DFT results

Calculations on K₂FeIrO₆ in Fm-3m with HSE06 hybrid DFT yield a calculated energy band gap of 0.0 eV.
With HISS, we obtain for GdPdGa in P-62m a calculated energy band gap of 0.0 eV.
Calculations on the (0 1 0) monoclinic wolframite-type CuWO₄ surface (16.6 Å film) with r2SCAN meta-GGA (remark: not the ground state) yield a calculated energy band gap of 0.4 eV. In the lab, bulk CuWO4 (P-1) shows a band gap of 2.3 eV.
Calculations on K₃Cu₃Th₂S₇ in Cmcm with r²SCAN0 yield a calculated energy band gap of 3.3 eV. As measured, it has an optical gap of 2.49 eV (at an unstated temperature, by optical spectroscopy).
With HSE06 hybrid DFT, we obtain for Bi2MgFeO6 in R3 a calculated energy band gap of 1.1 eV.
With HSE06 hybrid DFT, we obtain for MgCdHg2Se4 in P-1 (+2.4% biaxial strain in the (010) plane) a calculated energy band gap of 2.1 eV.
With r2SCAN meta-GGA, we obtain for Sr₂OI₂ in Ibam (-1% biaxial strain in the (100) plane) a calculated energy band gap of 3.9 eV.
With HSE06 hybrid DFT, we obtain for La4NiAl3O12 in I4/mmm a calculated energy band gap of 2.2 eV.
Calculations on wurtzite ZnS with HSE06 hybrid DFT yield a calculated energy band gap of 3.4 eV. In the lab, it shows a band gap of 3.91 eV (2H, 2 K, gap at Gamma).
With r²SCAN0, we obtain for Mg₄SSe₂Te in P-4m2 (+1.6% uniaxial strain along [110]) a calculated energy band gap of 3.8 eV.
With r2SCAN meta-GGA, we obtain for InGa₄N₅ in P3m1 a calculated energy band gap of 0.6 eV. Experiment gives InGa4N5 (alloy, P63mc) a band gap of 2.66 eV (film, 45 nm, band-edge photoluminescence peak).
Calculations on ZnSnAsP in I2₁2₁2₁ with HSE06 hybrid DFT yield a calculated energy band gap of 1.1 eV.
Calculations on TiNb2Ge6 in C222 with HSE03 yield a calculated energy band gap of 0.0 eV.
With HSE06 hybrid DFT, we obtain for C₁₆H₁₇ClO₄ in P-1 a calculated energy band gap of 4.5 eV.
With r2SCAN meta-GGA, we obtain for Rh₂PtIn₃ in P-3m1 a calculated energy band gap of 0.0 eV.
With HSE06+D3(BJ), we obtain for InGaS₃ in Cmc2₁ (-0.5% uniaxial strain along [001]) a calculated energy band gap of 2.8 eV. Experimentally, unstrained InGaS3 (P61) has a band gap of 2.73 eV (imaging spectroscopic ellipsometry).
With r2SCAN meta-GGA, we obtain for BeSnAsP in Cc a calculated energy band gap of 1.0 eV.
With r²SCANh+SOC, we obtain for HP-Bi2O3 in P31c (+1.6% biaxial strain in the (10-10) plane) a calculated energy band gap of 2.7 eV. Experiment gives unstrained Bi2O3 (α, monoclinic, P21/c) a band gap of 2.85 eV.
With HSE06 hybrid DFT, we obtain for Rb₂NaNbSe₄ in Fddd a calculated energy band gap of 2.8 eV.
Calculations on SnVO₄ in I4₁md with r²SCAN+U yield a calculated energy band gap of 1.2 eV.
Calculations on AgHgSe in C2/m with HSE06 hybrid DFT yield a calculated energy band gap of 1.2 eV.
With HSE06 hybrid DFT, we obtain for SrGa2O(BO3)2 in R32 a calculated energy band gap of 5.7 eV.
With HSE06 hybrid DFT, we obtain for MgGaAl in I4mm a calculated energy band gap of 0.0 eV.
With optB88-vdW, we obtain for TiNbVBi in I4/mmm (+1% biaxial strain in the (100) plane, other dimensions held) a calculated energy band gap of 0.0 eV.